DFT results

Sm₅DyN₆ [C2/m] by r²SCAN -> electron density of states mass 0.45 m_e, effective density of conduction states at 300 K 7.6e+18 per cm³, distance to the next conduction band 1.38 eV, hole mass 0.45 m_e, hole density of states mass 1.2 m_e, effective density of valence states at 300 K 3.1e+19 per cm³
Ba₄Hf₃O₁₀ [I4/mmm], O vacancy, reduced coordinates (0, 0, 0.07), position 4e by r2SCAN with HSE06 band edges (remark: further charges may be stable) -> transition level above valence band (+2/+1) 3.33 eV, transition level below conduction band (+2/+1) 1.85 eV, transition level above valence band (+1/0) 4.31 eV, transition level below conduction band (+1/0) 0.88 eV
Cu₃B₇O₁₃I boracite by r²SCAN -> computed least direct gap 0.44 eV, computed band gap with spin-orbit coupling 0.22 eV
VNi2Ga [P63/mmc], neutral Ni vacancy, 32-atom cell by BEEF-vdW -> density of states within about 0.4 eV of the Fermi level 0.811 states/eV per atom, spin polarisation near the Fermi level 5.19 %, net spin moment of the cell 1.364 μB, largest spin moment on one atom 1.240 μB
CsO3Br [R3m], (11-20) surface, 6.4 Å film by MS1 -> computed smallest direct gap 5.272 eV
MnNi₄Zn [C2/m] by r2SCAN with spin–orbit coupling -> spin magnetisation 0.93 T
Li3NbO4 [P2/c] by r²SCAN -> gap slope with pressure 4.5 meV/GPa, computed gap slope with log volume -0.45 eV, computed least direct gap slope with log volume -0.13 eV, hydrostatic bulk modulus 98.8 GPa
ZrGe2 [Cmcm] by r²SCAN -> plasma frequency 3.48 eV, rms Fermi velocity 5.70 ×10⁵ m/s, resistivity times mean free path 25.6 ×10⁻¹⁶ Ω m², lowest plasma frequency 2.17 eV, highest plasma frequency 4.01 eV, resistivity times mean free path along best axis 19.2 ×10⁻¹⁶ Ω m²
Cs₂BaTa₆O₃Br₁₅ [P-31c] by HSE06 -> computed band gap 0.00 eV
Cs5RuO4F2 [Amm2] by r2SCAN+rVV10 shifted to the HSE06 gap -> computed onset above band gap 0.97 eV, onset of direct absorption at 10 per μm 3.16 eV, direct absorption at 589 nm 0.00 per μm, efficiency of an ideal solar cell 0.5 μm thick by direct absorption 5.9 %
Er [P63/mmc] by revTPSS (remark: 4f moments left out) -> net magnetic moment 0.00 μB per atom [expt.: saturation moment per atom = 9.1 μB (low-temperature saturation magnetization)]
Hf2WRu3Si3 [Amm2] by TPSS (remark: doubtful: it includes the strain energy of another functional's geometry) -> formation energy -0.73 eV per atom
β-vanadium pentoxide, temperature: 300 by r2SCAN+U+rVV10 -> lattice thermal conductivity in r2SCAN+U with dispersion forces at 300 K in the best direction 11.4 W/(m K), mean lattice thermal conductivity with one isotope of each element at 300 K by the Boltzmann equation in r2SCAN+U 6.66 W/(m K), share of the heat-carrying phonons' scattering that is by four-phonon collisions at 300 K by the Boltzmann equation in r2SCAN+U 7.0 %, free path beyond which half of the heat is carried at 300 K by the Boltzmann equation in r2SCAN+U 18.7 nm, lattice thermal conductivity along a at 300 K by the Boltzmann equation in r2SCAN+U 2.49 W/(m K), lattice thermal conductivity along b at 300 K by the Boltzmann equation in r2SCAN+U 11.39 W/(m K) [expt.: V2O5 (Pmmn): thermal conductivity = 4.4 W/(m K) (298 K)]
Mg₆CoO₈ [Fm-3m] by r2SCAN+U -> net magnetic moment 0.00 μB per atom
Y2NbO5 [R-3m] by r²SCAN (remark: the magnetic order is undecided) -> net magnetic moment 0.12 μB per atom
BaGaNbO5 [C2/c] by r²SCAN -> gap slope with pressure 21.1 meV/GPa, computed gap slope with log volume -2.42 eV, computed least direct gap slope with log volume -2.07 eV, hydrostatic bulk modulus 115 GPa
epsilon-titanium monoxide by r2SCAN+U -> elastic constant (C11) 359 GPa, elastic constant (C12) 113 GPa, elastic constant (C13) 100 GPa, elastic constant (C33) 373 GPa, elastic constant (C44) 144 GPa
monolayer BiOCl on Sc(0001) by r2SCAN+rVV10 with HSE06 band edges (remark: the sheet didn't stay whole; this method failed a lab check: a barrier's change between two contacts, against spectra) -> hole barrier 3.35 eV
ScHfGaGe3 [Amm2] by r²SCAN -> mean Bader charge (Sc) 1.48 e, mean Bader charge (Hf) 1.46 e, mean Bader charge (Ga) -0.24 e, mean Bader charge (Ge) -0.90 e
Zr₉N₁₀ [R-3m] by r²SCAN -> computed band gap 0.00 eV
Mn2InO5 [Cmcm] by r2SCAN+U -> field gradient Vzz (Mn) 3.66 ×10²¹ V/m², field gradient's asymmetry (Mn) 0.56, quadrupole coupling size (Mn) 29.2 MHz, highest NQR line (Mn) 8.31 MHz, field gradient Vzz (In) -3.41 ×10²¹ V/m², field gradient's asymmetry (In) 0.30
Ba2TeSe [R-3m] by r2SCAN with spin–orbit coupling -> undoped conductivity over relaxation time (a, 900 K) 0.00013 ×10¹⁸ per Ω m s, undoped conductivity over relaxation time (c, 900 K) 0.00011 ×10¹⁸ per Ω m s
CaGa₄ [I4/mmm], interstitial H by r²SCAN (remark: in a cell of 10 atoms) -> binding energy of one added H atom -0.68 eV, volume that one added H atom takes up 8.4 Å³
Rb₂BaBi₂O₇ [I4/mmm] by r²SCAN -> electrons per atom (filled shells, Bi 6p) 1.1, band centre from the Fermi level (filled shells, Bi 6p) -3.67 eV, electrons per atom (filled shells, O 2p) 5.1, band centre from the Fermi level (filled shells, O 2p) -1.42 eV
Co2Ni2AgAl5 [P2/m], at 6 GPa by r²SCAN -> longest distance from Al to its first shell of neighbours 3.081 Å, change in volume -3.307 %
Fe₃GaB [C2/m] by r²SCAN -> formation energy -0.11 eV per atom
Ti₆RuAl [C2/m] by r²SCAN -> field gradient Vzz (Ru) 3.81 ×10²¹ V/m², field gradient's asymmetry (Ru) 0.81, quadrupole coupling size (Ru) 42.3 MHz, highest NQR line (Ru) 11.5 MHz, field gradient Vzz (Al) 0.50 ×10²¹ V/m², field gradient's asymmetry (Al) 0.99
CaPb7Zr4Ti4O24 [Fmm2], (100) surface by r²SCAN -> surface energy 1.07 J/m²
MgSnO3 [Cmcm] by PBEsol -> highest zone-centre vibration of the computed cell 659.6 cm⁻¹
Ti₆O [P-31m] by r²SCAN -> rms displacement along one axis at 298 K (Ti) 0.072 Å, rms displacement along one axis at 298 K (O) 0.070 Å
SnGe₂Si₃N₈ [Cc] by GW (G0W0@PBEsol) -> computed band gap 4.27 eV
AgCuIn2S4 [I-42m], Cu vacancy, in the growth that favours it most by r2SCAN with HSE06 band edges -> formation energy with Fermi level at valence band top (charge 0) 0.93 eV, formation energy with Fermi level at valence band top (charge -1) 1.01 eV